compound	symmetry	system	theory	result	measured
orthorhombic ScAlTiO$_{5}$	Pnma	-	r2SCAN, harmonic, at constant volume	lattice specific heat at 298 K in the harmonic approximation (r2SCAN) 142.4 J/(mol K)	-
YScRuIn	P4mm	-	r²SCAN	distance to the convex hull 20 meV per atom; E$_{coh}$ 4.80 eV atom⁻¹; DOS at E$_{F}$ 0.39 per eV per atom; band value of the electronic specific heat coefficient 3.64 mJ/(mol K²); crystal density 6.84 g/cm³	-
orthorhombic Mg$_{7}$Ag$_{2}$Au$_{2}$	Imm2	-	r²SCAN	distance to the convex hull 25 meV per atom; E$_{coh}$ 2.58 eV atom⁻¹; DOS at E$_{F}$ 0.30 per eV per atom; band value of the electronic specific heat coefficient 7.7 mJ/(mol K²); crystal density 6.17 g/cm³; formation energy with SOC -0.361 eV atom⁻¹	-
AuPS4	P-1	-	r2SCAN+rVV10	Cv (T = 50 K) 40.8 J/(mol K); Cv (T = 100 K) 71.4 J/(mol K); Cv (T = 200 K) 109.2 J/(mol K); Cv (T = 298 K) 127.2 J/(mol K); Cv (T = 600 K) 142.8 J/(mol K); Cv (T = 1000 K) 147.0 J/(mol K)	-
rhombohedral Ba$_{2}$LaIr	R3m	-	r²SCAN	distance to the convex hull 81 meV per atom; E$_{coh}$ 4.12 eV atom⁻¹; DOS at E$_{F}$ 0.58 per eV per atom; band value of the electronic specific heat coefficient 5.48 mJ/(mol K²); crystal density 5.58 g/cm³; formation energy with SOC -0.304 eV atom⁻¹	-
Co2HfSiGe	I4mm	1 + 1 superlattice	PBEsol+DMFT	γ 8.475 mJ/(mol K²)	-
orthorhombic BaZrO$_{3}$ (BZO)	Imma	-	r²SCAN	Cv (T = 50 K) 24.5 J/(mol K); Cv (T = 100 K) 55.5 J/(mol K); Cv (T = 200 K) 89.0 J/(mol K); Cv (T = 298 K) 104.0 J/(mol K); Cv (T = 600 K) 118.5 J/(mol K); Cv (T = 1000 K) 122.5 J/(mol K)	BaZrO3 (Pm-3m): heat capacity 101.7 J/(mol K) (powder, 298.15 K, drop calorimetry)
tetragonal LaRhIrSnP	P4/nmm	-	r²SCAN	distance to the convex hull 40 meV per atom; E$_{coh}$ 5.60 eV atom⁻¹; DOS at E$_{F}$ 0.38 per eV per atom; band value of the electronic specific heat coefficient 4.45 mJ/(mol K²); crystal density 10.29 g/cm³; formation energy with SOC -0.963 eV atom⁻¹	-